Simulation summary

HSE06 predicts that a configurationally random alloy of Zn₀.₅₁₄Hg₀.₄₈₆Te (space group F-43m) has a calculated band gap including spin-orbit coupling of 0.78 eV and a calculated bowing constant of the band gap of 0.43 eV.
r²SCAN's bands with HSE06's correction to the gap (with spin-orbit coupling) gives CoPSe (space group Pbca) (temperature: 600, carriers: holes, doping: 19) a calculated band gap including spin-orbit coupling of 1.45 eV.
r²SCAN+rVV10 predicts that TlAg2PtCl8 (space group P-1) has a calculated band gap including spin-orbit coupling of 0.00 eV.
r²SCAN gives LaRhIrAl5 (space group Imm2) a calculated band gap including spin-orbit coupling of 0.00 eV.
HSE06 predicts that BaZrBi₂ (space group R-3m) has a calculated band gap including spin-orbit coupling of 0.00 eV.
HSE06 predicts that Zr2TiTe6 (space group C2/m) has a calculated band gap including spin-orbit coupling of 0.00 eV.
HSE06 predicts that a configurationally random alloy of Ag₁.₉₁₇Cu₁.₀₈₃PSe₄ (space group Pmn2₁) has a calculated band gap including spin-orbit coupling of 1.31 eV.
r²SCANh predicts that Zn₂₀Al₁₉Sb₃As₂₀S₁₈ (space group Cm) has a calculated band gap including spin-orbit coupling of 1.36 eV, a density ρ of 4.06 g cm⁻³ and an energy relative to competing phases of 45 meV per atom.
r²SCAN predicts that C15 PrPt₂ (remark: 4f levels left out) has a calculated band gap including spin-orbit coupling of 0.00 eV.
r²SCAN+rVV10 gives Ca₃AuSb₂ (space group Pnma) a calculated band gap including spin-orbit coupling of 0.00 eV.
r²SCAN predicts that PuOs2Si2 (space group I4/mmm) has a calculated band gap including spin-orbit coupling of 0.00 eV.
HSE06 gives Zn26SnTe27 (space group F-43m) a calculated band gap including spin-orbit coupling of 0.93 eV.
r²SCAN predicts that Cm₅Re₂O₁₂ (space group C2/m) has a calculated band gap including spin-orbit coupling of 0.27 eV.
r²SCAN predicts that ThCF (space group C2/m) has a calculated band gap including spin-orbit coupling of 0.00 eV.
r²SCAN gives Y₂PdPt₃Al₂ (space group P3m1) a calculated band gap including spin-orbit coupling of 0.00 eV.
HSE06 gives a configurationally random alloy of CuB₀.₁₂₅Ga₀.₈₇₅S₂ (space group I-42d) a calculated band gap including spin-orbit coupling of 2.32 eV.
r²SCAN predicts that ScNiPdSn (space group F-43m) has a calculated band gap including spin-orbit coupling of 0.00 eV.
r²SCAN gives Ti₃Ta₂Nb₃ (space group Immm) a calculated band gap including spin-orbit coupling of 0.00 eV.
r²SCAN gives YAu₄Sn₂ (space group R-3m) a calculated band gap including spin-orbit coupling of 0.00 eV.
HSE06 predicts that pyrochlore PbSnO₃ has a calculated band gap including spin-orbit coupling of 0.00 eV. In experiments on it, the band gap is 2.8 eV (powder, UV-vis diffuse reflectance).
HSE06 predicts that a configurationally random alloy of CuGa₀.₈₇₅Al₀.₁₂₅Te₂ (space group I-42d) has a calculated band gap including spin-orbit coupling of 1.27 eV and a calculated bowing constant of the band gap of 0.50 eV.
HSE06 gives YCuSbO (space group P4/nmm) a calculated band gap including spin-orbit coupling of 0.00 eV.
r²SCAN predicts that AcInIO6 (space group P312) has a calculated band gap including spin-orbit coupling of 0.00 eV.
r²SCAN predicts that Pt₅CuP (space group P4/mmm) has a calculated band gap including spin-orbit coupling of 0.00 eV.
r²SCAN+rVV10 gives Ga₅P₃Te₃ (space group Pmm2) a calculated band gap including spin-orbit coupling of 0.00 eV.